Within rVV10, MoTlOI4 [C2] (remark: not the ground state) is found to have a formation energy of -1.0 eV per atom. Fm-3m Tl2PtCl6(100) on P2/c ZnWO4(010) was studied in r2SCAN+rVV10, where its ideal work of separation equals 0.278 J/m², its shortest nearest-neighbour distance across the interface equals 2.77 Å and its interfacial dipole shift equals -0.341 eV. Within r2SCAN+rVV10 with HSE06 band edges, P2_1/c LaVO4(001) deposited on Pnnm RuSb2(010) is found to have a valence band discontinuity ΔE_v (positive if higher in LaVO4) of -3.51 eV and a conduction band discontinuity ΔE_c (positive if higher in LaVO4) of 1.09 eV. Sc2RuAu intermetallic [Fm-3m] was studied in r²SCAN, where its crystal density equals 9.11 g cm⁻³, its formation energy ΔE_cp relative to the most competing phases equals 86 meV per atom, its cohesive energy (E_coh) equals 5.15 eV per atom and its DOS at the Fermi level equals 0.54 per eV per atom. In experiments on CaRh2O4 (Pnma), the volume is 10.48 Å³/atom (diffraction). CaRh2O4 (calcium rhodium oxide) [Pnma] was studied in r2SCAN+rVV10, where its volume per atom equals 11 Å³ per atom. In experiments on Ba2FeSbO6 (hexagonal perovskite), the Néel temperature is 12 K. Ba2FeSbO6 [Fm-3m] was studied in r²SCAN, where its antiferromagnetic transition temperature equals 55 K, its mean-field transition temperature T_MF equals 127 K, its paramagnetic Curie temperature θ_p equals -316 K, its magnon bandwidth equals 25 meV, its maximum magnon velocity v_max equals 15 km s⁻¹ and its slowest spin-wave velocity v_sw equals 4.3 km s⁻¹. Experiment gives Bi2Te3 (R-3m) a thermal conductivity of 1.6 W/(m K) (300 K). Bi2Te3 (bismuth(III) telluride) [R3m] (at 300 K) was studied in r2SCAN+rVV10, where its lattice thermal conductivity equals 1.7 W/(m·K), its κ_lat without phonon-isotope scattering equals 1.7 W/(m·K), its lattice thermal conductivity at a grain size of 100 nm equals 1.0 W/(m·K), its lattice thermal diffusivity α_L equals 1.5 mm²/s, its isochoric volumetric heat capacity equals 1.15 MJ/(m³ K) and its mode-heat-capacity-weighted average anharmonic linewidth as a percentage of frequency equals 2.7. Pt7Cu intermetallic [Fm-3m] (at 600 K) was studied in r²SCAN, where its cubic-to-harmonic force ratio in percent at classical thermal displacements equals 21 and its four-phonon scattering as a percentage of all scattering of heat-carrying phonons equals 13. Al0.3125Ga0.6875N/In0.1875Al0.6875Ga0.125N (substrate: ZnO(0001)) was studied in HSE06 with spin–orbit coupling (remark: this method failed a lab check: barrier for holes), where its valence band discontinuity ΔE_v (positive if higher in Al0.3125Ga0.6875N) equals 0.164 eV. Within r²SCAN, MnFe3Rh4 [P4/mmm] is found to have a plasma frequency of 4.99 eV, a v_F,rms of 6.24 ×10⁵ m/s, a ρ_0λ product of 16.3 ×10⁻¹⁶ Ω m², a ħω_p,min of 4.95 eV, a maximum plasma frequency of 5.06 eV and a ρλ along the most favorable axis of 14.8 ×10⁻¹⁶ Ω m². AgCuNiF6 (silver copper nickel fluoride) [P-31c] was studied in r2SCAN+U, where its mean on-site interatomic force constant (IFC) for Ag equals 87 N/m, its mean on-site interatomic force constant (IFC) for Cu equals 335 N/m, its mean on-site interatomic force constant (IFC) for Ni equals 227 N/m and its mean on-site interatomic force constant (IFC) for F equals 106 N/m. Within r²SCAN, Ti2MnRu intermetallic [Fm-3m] is found to have a magnetization M of 0.2 μB/atom. Cs3AuF6 (cesium gold fluoride) [P-1] (at 4 GPa) was studied in r²SCAN, where its volume per atom equals 20 Å³ per atom. PdAs2O6 (palladium(II) metaarsenate) [Pmna] was studied in r²SCAN, where its 11 component of the elastic stiffness tensor in Voigt notation equals 121 GPa, its 12 component of the elastic stiffness tensor in Voigt notation equals 34.8 GPa, its 13 component of the elastic stiffness tensor in Voigt notation equals 27.6 GPa, its 22 component of the elastic stiffness tensor in Voigt notation equals 50.9 GPa, its 23 component of the elastic stiffness tensor in Voigt notation equals -2.4 GPa and its 33 component of the elastic stiffness tensor in Voigt notation equals 37.2 GPa. Within PET-MAD-S 1.6 (machine-learned potential), Ge6S3Se2Te [C2/m] (remark: without LO-TO splitting) is found to have a top zone-centre optical mode of 247 cm-1. TiTa2V3N6 (titanium tantalum vanadium nitride) [P3m1] was studied in PBEsol, where its elastic stiffness constant C33 equals 875.0 GPa, its elastic stiffness constant C44 equals 226.1 GPa, its polycrystalline Poisson's ratio ν (Hill average) equals 0.214, its v_L (polycrystal) equals 8.282 km s⁻¹, its transverse sound velocity v_t of the polycrystalline aggregate equals 4.997 km s⁻¹ and its Debye temperature from elastic constants equals 780.6 K. ErFeO3 [Pnma] was studied in r2SCAN+U, where its conduction-band effective mass equals 3.80 mₑ. Within r²SCAN, V2Pd4Pt3 intermetallic [C2/m] is found to have a DOS at E_F of 0.82 per eV per atom. Within HSE06, the (10-10) facet of Ca3Pt2In3 intermetallic [P-62m] (12.7 Å film) (remark: doubtful) is found to have a N(E) within ~0.2 eV of E_F of 0.436 states/eV per atom. Within r2SCAN+SOC, the (101) facet of MoNi4 intermetallic [I4/m] (6.0 Å film) is found to have a N(E) within ~0.2 eV of E_F of 1.236 states/eV per atom. Mg3SeTe2 [P-3m1] was studied in PBEsol, where its Voigt–Reuss–Hill shear modulus equals 35.71 GPa, its E_Hill equals 87.93 GPa, its polycrystalline Poisson's ratio ν (Hill average) equals 0.231, its v_L (polycrystal) equals 4.648 km s⁻¹ and its transverse sound velocity v_t of the polycrystalline aggregate equals 2.748 km s⁻¹. Sc2SnSe4 (scandium tin selenide) [Fd-3m] (on the lattice of Sc2GeSe4) was studied in TM, where its calculated minimum direct band gap equals 0.692 eV. Within r²SCAN, Y4RuIn2 intermetallic [C2/m] is found to have an average volume of yttrium atoms by Bader partitioning of 18.9 Å^3, an average volume of ruthenium atoms by Bader partitioning of 34.9 Å^3 and an average volume of indium atoms by Bader partitioning of 38.8 Å^3. Within r²SCAN, Sc6NiRh intermetallic [I4/mmm] is found to have a principal component of the electric field gradient at the nickel site of 1.06 ×10²¹ V/m², a Ni quadrupolar asymmetry parameter η_Q of 0.00, a Ni quadrupolar coupling constant C_Q (absolute value) of 4.15 MHz, a highest NQR transition frequency for Ni of 2.07 MHz, a principal component of the electric field gradient at the rhodium site of -1.08 ×10²¹ V/m² and a Rh quadrupolar asymmetry parameter η_Q of 0.00.